DFT results

Q: What does r2SCAN+rVV10 give for Ag3RbSe4Ti in P-43m, no. 215?
A: The distance to the next valence band is 0.00 eV.

Q: What does r2SCAN+rVV10 give for Ce2Cs2NpS6 in C2/m, no. 12?
A: The mean electron mass is 21.00 m_e.

Task: estimate the r2SCAN+D3(BJ) result for 3R-WS2 in R3m (+1.2% uniaxial strain along [1-100]).
Answer: computed band gap 1.13 eV
In the lab, unstrained WS2 (3R, R3m) shows an optical gap of 2.07 eV.

Task: estimate the r2SCAN+rVV10 result for As2HfRa in R-3m, no. 166.
Answer: mean Bader charge (Ra) 1.28 e, mean Bader charge (Hf) 1.87 e and mean Bader charge (As) -1.58 e

Task: estimate the r2SCAN+U result for Magnéli phase tetravanadium heptoxide.
Answer: volume 10.2 Å³/atom
In experiments on it, the volume is 10.04 Å³/atom (diffraction).

Q: What does DFT-r2SCAN give for MnPt2 in I4_1/amd, no. 141?
A: The log moment slope with log volume is 0.43 and the hydrostatic bulk modulus is 205 GPa.

Q: What does r2SCAN+rVV10 give for β-lead(II) oxide in Pbcm, no. 57?
A: The gap slope with pressure is -51.8 meV/GPa, the computed gap slope with log volume is 1.30 eV, the computed least direct gap slope with log volume is 2.67 eV and the hydrostatic bulk modulus is 25.0 GPa.
Experiment gives it a bulk modulus of 23 GPa (massicot, compression).

Task: estimate the DFT-r2SCAN result for AgAs2CuSr in P4/nmm, no. 129.
Answer: electrons per atom (filled shells, Cu 3d) 9.8, band centre from the Fermi level (filled shells, Cu 3d) -2.81 eV, electrons per atom (filled shells, Ag 4d) 9.8, band centre from the Fermi level (filled shells, Ag 4d) -5.33 eV, electrons per atom (filled shells, As 4s) 1.8 and band centre from the Fermi level (filled shells, As 4s) -11.04 eV

Task: estimate the DFT-PBEsol result for germanium in P-62m, no. 189.
Answer: computed band gap 0.00 eV

Task: estimate the HSE06 with spin–orbit coupling result for conduction electrons in α-quartz germanium dioxide.
Answer: Seebeck coefficient at 900 K (doping 1e+18 per cm³) -524 μV/K, Seebeck coefficient at 900 K (doping 1e+19 per cm³) -328 μV/K and Seebeck coefficient at 900 K (doping 1e+20 per cm³) -148 μV/K

Q: What does DFT-HSE06 give for the AsAuO4(100) surface in I-4, no. 82 (15.1 Å film)?
A: The surface energy is 0.35 J/m2.

Task: estimate the AM05 result for N replacing B (7-fold site) in B4Ni in R-3m, no. 166 (1 in 52).
Answer: density of states within about 0.4 eV of the Fermi level 0.177 states/eV per atom